Q: What does r2SCAN+D3(BJ)-ATM give for SnAg(100) surface [I4/m] (15.9 Å thick film)?
A: The surface energy is 0.74 J/m².

Q: What does r2SCAN give for ReMgF6 [R-3]?
A: The mean spins with what they induce (Re) is 3 μB.

Task: estimate the optB88-vdW result for YCO [C2/m].
Answer: calculated smallest direct gap 3.123 eV

Q: What does r2SCAN give for IrNiCaP2 [I-4m2]?
A: The calculated band gap is 0.00 eV.

Task: estimate the r2SCAN+rVV10 result for Tl3CsBr4 [Cmmm].
Answer: calculated band gap 2.85 eV

Task: estimate the r2SCAN result for Zn5Sc4Ca [P4/mmm].
Answer: permittivity at 633 nm (ε1) 0.68 and permittivity at 633 nm (ε2) 15

Task: estimate the r2SCAN+rVV10 result for amorphous La71Zr29 oxide (remark: a learned potential made the glass).
Answer: density 6.03 g/cm³

Q: What does HSE06 give for In7PAs6 [R3m] (-2% uniaxial strain along [11-20])?
A: The calculated smallest direct gap is 0.412 eV, the energy relative to the unstrained cell is 3.022 meV/atom and the uniaxial stress, positive in tension is -1.731 GPa.

Q: What does r2SCAN give for Zr 3d core electrons in ZrGe [Pnma] (reference: zirconium, in space group 194)?
A: The binding energy from the Fermi level is 179.36 eV, the binding energy shift is 0.56 eV, the initial state part of the shift is 0.40 eV and the screening part of the shift is 0.16 eV.

Task: estimate the r2SCAN result for AlMn2MgGe2 [P4mm].
Answer: field gradient Vzz (Mg) -1.04 ×10²¹ V/m², field gradient's asymmetry (Mg) 0.00, quadrupole coupling size (Mg) 5.01 MHz, highest NQR line (Mg) 1.50 MHz, field gradient Vzz (Mn) -0.70 ×10²¹ V/m² and field gradient's asymmetry (Mn) 0.54

Q: What does r2SCAN give for Al2Ag3La3 [P21/m]?
A: The formation energy is -0.38 eV per atom.

Q: What does r2SCAN give for CoNbB2 [Pnma]?
A: The volume is 9.6 Å³ per atom.
In experiments on it, the volume is 9.72 Å³/atom (diffraction).

Q: What does r2SCAN give for Ga3Pt4PdBa2 [P-4m2]?
A: The electrons per atom (filled shells, Ga 4s) is 1.4, the band centre from the Fermi level (filled shells, Ga 4s) is -6.58 eV, the electrons per atom (filled shells, Ga 4p) is 2.2 and the band centre from the Fermi level (filled shells, Ga 4p) is -3.36 eV.

Task: estimate the r2SCAN+rVV10 result for TiTaSe [P4/nmm].
Answer: states at the Fermi level 0.55 per eV per atom

Task: estimate the r2SCAN+rVV10 with HSE06 band edges result for fcc copper(110) on a cubic gallium antimonide (110) substrate (remark: this method failed a lab check: a barrier's change between two metals on one substrate).
Answer: electron barrier 0.37 eV and hole barrier 0.24 eV
Measurements on Cu on GaSb find a Schottky barrier for electrons of 0.47 eV (300 K, n-type; average where reported values spread).

Task: estimate the r2SCAN+rVV10 result for KCsAs [R-3m] (temperature: 300).
Answer: lattice thermal conductivity in its best direction at 300 K by the Boltzmann equation in r2SCAN 0.59 W/(m K), mean lattice thermal conductivity with one isotope of each element at 300 K by the Boltzmann equation in r2SCAN 0.58 W/(m K), share of the heat-carrying phonons' scattering that is by four-phonon collisions at 300 K by the Boltzmann equation in r2SCAN 13.0 %, free path beyond which half of the heat is carried at 300 K by the Boltzmann equation in r2SCAN 3.6 nm, lattice thermal conductivity along a at 300 K by the Boltzmann equation in r2SCAN 0.59 W/(m K) and lattice thermal conductivity along b at 300 K by the Boltzmann equation in r2SCAN 0.59 W/(m K)